DFT results

When Ca2LaUO6 in Pc is calculated with r²SCAN+U, the volume per atom is 15 Å^3/atom.
When PaCsH2F8 in P-3, no. 147 is calculated with r²SCAN, the volume per atom is 17 Å^3/atom.
We ran GGA-PBEsol on Ge3Si2C in I-4m2, no. 119 and found that its volume per atom is 18 Å^3/atom.
When Ga2LaCa3 in Pmc2_1, no. 26 is calculated with r²SCAN, the volume per atom is 30 Å^3/atom.
We ran GGA-PBEsol on Cr2KF7 in Cmmm, no. 65 (remark: not the ground state) and found that its volume per atom is 13 Å^3/atom.
When La4N2S in C2/m is calculated with r²SCAN, the volume per atom is 24 Å^3/atom.
We ran SevenNet-0 (machine-learned potential) on Ga3Al2N3As2 in C2, no. 5 ((001)-plane biaxial strain: -3%) and found that its volume per atom is 15 Å^3/atom.
We ran MACE-MPA-0 (machine-learned potential) on Sr2Al3Sn in R-3m and found that its volume per atom is 25 Å^3/atom.
We ran r²SCAN+U on Li4Cr3V3O12 in P-1 and found that its volume per atom is 10 Å^3/atom.
We ran r²SCAN+rVV10 on Ca2Sb2S5 in P2_1/c, no. 14 and found that its volume per atom is 25 Å^3/atom. Measurements on Ca2Sb2S5 (P21/c) find a volume of 25.33 Å³/atom (diffraction).
We ran r²SCAN+SOC on half-Heusler AgMgSb and found that its volume per atom is 23 Å^3/atom. In experiments on AgMgSb (I-4c2), the volume is 22.27 Å³/atom (diffraction).
We ran r²SCAN on ZrMoN2 in P-6m2, no. 187 and found that its volume per atom is 11 Å^3/atom.
When MgSiP2 in Cm, no. 8 is calculated with r²SCAN, the volume per atom is 21 Å^3/atom. In experiments on MgSiP2 (I-42d), the volume is 20.65 Å³/atom (diffraction).
When CrRaAsO in P4/nmm, no. 129 is calculated with r²SCAN+rVV10, the volume per atom is 24 Å^3/atom.
When Zn5PbS4Te2 in R3, no. 146 is calculated with GGA-PBEsol, the volume per atom is 24 Å^3/atom.
We ran HSE on Zn4S2SeTe in P-4m2 and found that its volume per atom is 23 Å^3/atom.
When InTlLaAsSe4 in P2/m, no. 10 is calculated with GGA-PBEsol, the volume per atom is 28 Å^3/atom.
We ran r²SCAN on Ta9Co2S6 in P-62m, no. 189 and found that its volume per atom is 18 Å^3/atom. In experiments on it, the volume is 17.57 Å³/atom (diffraction).
When MnSr2O4 in P2_1/c, no. 14 is calculated with r²SCAN+U, the volume per atom is 15 Å^3/atom. Experiment gives MnSr2O4 (I4/mmm) a volume of 12.80 Å³/atom (diffraction).
When IrRh3 in Pmmm is calculated with OFR2, the volume per atom is 14 Å^3/atom.
We ran r²SCAN on Cu3Ga3Te4Se2 in C2 and found that its volume per atom is 25 Å^3/atom.
When ZrAgCd in P63/mmc is calculated with r²SCAN, the volume per atom is 20 Å^3/atom.
When cubic Sc2O3 is calculated with PBE+D3, the volume per atom is 12 Å^3/atom. Experimentally, it has a volume of 11.80 Å³/atom (diffraction).
When Sn3Si5GeC3 in Cm (+3% biaxial strain in the (001) plane) is calculated with HSE, the volume per atom is 19 Å^3/atom.
When AuY in Cmcm, no. 63 is calculated with LDA, the volume per atom is 22 Å^3/atom. Experiment gives AuY (Pm-3m) a volume of 22.54 Å³/atom (diffraction).
We ran r²SCAN+rVV10 on Ag2EuSrSb2 in P-3m1, no. 164 and found that its volume per atom is 27 Å^3/atom.
We ran HSE06+D3(BJ) on Al4S4BrClI2 in P1, no. 1 and found that its volume per atom is 26 Å^3/atom.
When TaSr2O4 in I4/mmm, no. 139 (at 2 GPa) is calculated with LDA, the volume per atom is 14 Å^3/atom.
When HgS2 in C2/c, no. 15 is calculated with r²SCAN, the volume per atom is 26 Å^3/atom.
When NpPd2Cs2S4 in C2/m, no. 12 is calculated with r²SCAN+rVV10, the volume per atom is 26 Å^3/atom.
When Al3Ru4Fe in P4/mmm, no. 123 is calculated with r²SCAN, the volume per atom is 13 Å^3/atom.
We ran r²SCAN on NASICON-type RbSn2P3O12 and found that its volume per atom is 13 Å^3/atom. When RbSn2P3O12 (R-3) is measured, the volume is 13.39 Å³/atom (293 K, diffraction).